{"formula": "Mg3TaN3", "sg": "Cmcm, orthorhombic", "case": "+2% biaxial strain in the (100) plane", "xc": "PBEsol", "remark": "without LO-TO splitting", "highest phonon wavenumber at q = 0 (without LO–TO splitting) [cm-1]": 852}
{"formula": "MgAgAs-type TiPtGe", "case": "+1% uniaxial strain along [001]", "xc": "PET-OMat-S (machine-learned potential)", "remark": "without LO-TO splitting", "highest phonon wavenumber at q = 0 (without LO–TO splitting) [cm-1]": 234}
{"formula": "GdRe4Si2", "sg": "Pnnm, orthorhombic", "xc": "r2SCAN", "remark": "without LO-TO splitting", "highest phonon wavenumber at q = 0 (without LO–TO splitting) [cm-1]": 431}
{"formula": "Ga5AlP6", "sg": "P31m", "xc": "r2SCAN", "remark": "without LO-TO splitting", "highest phonon wavenumber at q = 0 (without LO–TO splitting) [cm-1]": 435}
{"formula": "ordered LaHf0.5Zr0.5Ge", "sg": "Immm, orthorhombic", "xc": "PET-OMat-S (machine-learned potential)", "remark": "without LO-TO splitting", "highest phonon wavenumber at q = 0 (without LO–TO splitting) [cm-1]": 182}
{"formula": "K3AgZn2Se4", "sg": "Cm, monoclinic", "xc": "PBEsol", "remark": "without LO-TO splitting", "highest phonon wavenumber at q = 0 (without LO–TO splitting) [cm-1]": 242}
{"formula": "NaBa4Al2B8O18Br3", "sg": "P4_2nm, tetragonal", "xc": "r2SCAN0", "remark": "without LO-TO splitting", "highest phonon wavenumber at q = 0 (without LO–TO splitting) [cm-1]": 1488}
{"formula": "KNaLiVTe4", "sg": "I-4", "xc": "PBEsol", "remark": "without LO-TO splitting", "highest phonon wavenumber at q = 0 (without LO–TO splitting) [cm-1]": 310}
{"formula": "WRh", "sg": "Pmma, orthorhombic", "xc": "PBEsol", "remark": "without LO-TO splitting", "highest phonon wavenumber at q = 0 (without LO–TO splitting) [cm-1]": 224}
{"formula": "FeSi", "sg": "Pm-3m", "case": "at 12 GPa", "measured": "FeSi (cubic B20, P213) at ambient pressure: highest zone-centre phonon 436 cm⁻¹ (Raman scattering)", "xc": "PET-OMAD-S (machine-learned potential)", "remark": "without LO-TO splitting", "highest phonon wavenumber at q = 0 (without LO–TO splitting) [cm-1]": 363}
{"formula": "BSe", "sg": "R-3m", "case": "at 1 GPa", "xc": "rev-vdW-DF2", "remark": "without LO-TO splitting", "highest phonon wavenumber at q = 0 (without LO–TO splitting) [cm-1]": 1033}
{"formula": "zinc silicon nitride", "sg": "P3m1, trigonal", "case": "-0.75% uniaxial strain along [11-20]", "xc": "PBEsol", "remark": "without LO-TO splitting", "highest phonon wavenumber at q = 0 (without LO–TO splitting) [cm-1]": 1008}
{"formula": "Zr(PO4)F", "sg": "C2/c", "xc": "r2SCAN", "remark": "without LO-TO splitting", "highest phonon wavenumber at q = 0 (without LO–TO splitting) [cm-1]": 1152}
{"formula": "LaCr(AsO4)2", "sg": "P-3m1, trigonal", "xc": "r2SCAN+U", "remark": "has imaginary modes; without LO-TO splitting", "highest phonon wavenumber at q = 0 (without LO–TO splitting) [cm-1]": 966}
{"formula": "stannous bromide", "sg": "C2/m, monoclinic", "case": "at 6 GPa", "xc": "rVV10", "remark": "without LO-TO splitting", "highest phonon wavenumber at q = 0 (without LO–TO splitting) [cm-1]": 170}
{"formula": "Mg2TaS3", "sg": "P-3m1", "xc": "SevenNet-0 (machine-learned potential)", "remark": "without LO-TO splitting", "highest phonon wavenumber at q = 0 (without LO–TO splitting) [cm-1]": 331}